Simulation summary

B1 caesium fluoride (CsF) by DFT (PBEsol) => direction-averaged CLTE at 300 K 35.09 10⁻⁶/K, average Grüneisen parameter at 300 K 1.790, heat capacity at 300 K under constant pressure 51.36 J/(mol K), 298.15 K entropy 92.56 J/(mol K); vs measured: linear thermal expansion coefficient = 32 10⁻⁶/K (298 K), Grüneisen parameter = 1.49 (NaCl structure, 298 K, thermal expansion data), heat capacity = 51.1 J/(mol K) (298.15 K, evaluated compilation), standard entropy = 88.28 J/(mol K) (298 K)
BN (F-43m) by DFT (PBEsol) => direction-averaged CLTE at 300 K 1.625 10⁻⁶/K, average Grüneisen parameter at 300 K 0.824, heat capacity at 300 K under constant pressure 16.228 J/(mol K), 298.15 K entropy 6.718 J/(mol K); vs measured: linear thermal expansion coefficient = 1.2 10⁻⁶/K (zinc blende, 300 K), heat capacity = 15.97 J/(mol K) (cubic (zincblende), 300 K); BN (hexagonal, P63/mmc): standard entropy = 14.8 J/(mol K) (298 K)
β-brass (CuZn) (Pm-3m, #221) by DFT (PBEsol) => direction-averaged CLTE at 300 K 17.80 10⁻⁶/K, average Grüneisen parameter at 300 K 2.313, heat capacity at 300 K under constant pressure 49.60 J/(mol K), 298.15 K entropy 72.20 J/(mol K); vs measured: heat capacity = 49.2 J/(mol K) (298 K)
wurtzite boron monophosphide (BP) by PET-OMAD-S (machine-learned potential) => direction-averaged CLTE at 300 K 2.397 10⁻⁶/K, average Grüneisen parameter at 300 K 0.540, heat capacity at 300 K under constant pressure 30.22 J/(mol K), 298.15 K entropy 21.70 J/(mol K); vs measured: BP (F-43m): linear thermal expansion coefficient = 2.94 10⁻⁶/K (300 K, handbook value), standard entropy = 27 J/(mol K); BP (zincblende, F-43m): heat capacity = 30.25 J/(mol K) (298.15 K)
chalcopyrite lithium gallium ditelluride (LiGaTe2) by DFT (PBEsol) => direction-averaged CLTE at 300 K 9.335 10⁻⁶/K, average Grüneisen parameter at 300 K 0.628, heat capacity at 300 K under constant pressure 93.48 J/(mol K), 298.15 K entropy 154.04 J/(mol K); vs measured: linear thermal expansion coefficient = 9.8 10⁻⁶/K (chalcopyrite, 303 to 563 K, variable-temperature powder XRD)
Na2In2Se3S (Cm) by PET-OMAD-S (machine-learned potential) => direction-averaged CLTE at 300 K 22.71 10⁻⁶/K, average Grüneisen parameter at 300 K 1.601, heat capacity at 300 K under constant pressure 198.24 J/(mol K), 298.15 K entropy 309.44 J/(mol K)
KNa3I4 (Pm-3m) by PET-OMAD-S (machine-learned potential) => direction-averaged CLTE at 300 K 42.22 10⁻⁶/K, average Grüneisen parameter at 300 K 1.567, heat capacity at 300 K under constant pressure 208.24 J/(mol K), 298.15 K entropy 417.12 J/(mol K)
In2AsN (P-4m2) by DFT (PBEsol) => direction-averaged CLTE at 300 K 4.874 10⁻⁶/K, average Grüneisen parameter at 300 K 0.686, heat capacity at 300 K under constant pressure 90.12 J/(mol K), 298.15 K entropy 131.04 J/(mol K)